Computed values

compound & space group & case & theory & electron work function [eV] & experiment \\
\hline
orthorhombic LaSnBi & Cmcm, No. 63 & (111) face & r2SCAN & 3.73 & - \\
VTe2 & Pnnm & (120) surface & r²SCAN+rVV10 & 5.19 & VTe2 (P-3m1): work function = 4.7 eV (film, 1 layer, (001) face, 300 K, synchrotron photoemission) \\
rhombohedral Er2Rh3Si & R-3m, No. 166 & (0001) face, terminated by Er over 3 Rh & r2SCAN & 2.55 & - \\
Ti2Mo2Rh & I4/mmm & (110) surface, 4.4 Å film & r²SCAN+SOC & 4.30 & - \\